Computed values

formula; symmetry; system; experimental value; theory; static dielectric constant κ
KSi2BO6; I41/a, no. 88; -; -; r²SCAN+rVV10; 6.2
MoTiLi2O6; R3, no. 146; -; -; PBE; 33.1
indium vanadate; I41/amd, no. 141; -; -; PBEsol; 21.3
LiZnI5; P1; -; -; r2SCAN; 8.4
rutile germanium dioxide; -; sheared by +4.5% between the [100] and [001] axes; unstrained GeO2 (P42/mnm): static permittivity = 14.5 (single crystal, in the basal plane, infrared reflectance); PBEsol; 14.1
BeCs2SiS4; C2, no. 5; -; -; r²SCAN+rVV10; 6.6
calcium pyroniobate; Cc, no. 9; -; Ca2Nb2O7 (monoclinic, P21): static permittivity = 45 (constant strain, 33 component); HSE06; 82.9
tantalum pentoxide; Pbam, no. 55; -; Ta2O5 (amorphous): static permittivity = 23; PBEsol; 12.5
Na2SrC2O6; R3, no. 146; -; -; r2SCAN; 7.0
HfBa2Te2Se2; Pbam, no. 55; -; -; r²SCAN+rVV10; 21.7
ordered Ge0.5Si0.5O2; Cmmm, no. 65; +1.6% axial strain along [100] at fixed cross-section; -; PBEsol; 12.8
corundum-type indium oxide; -; -; -; r2SCAN; 12.1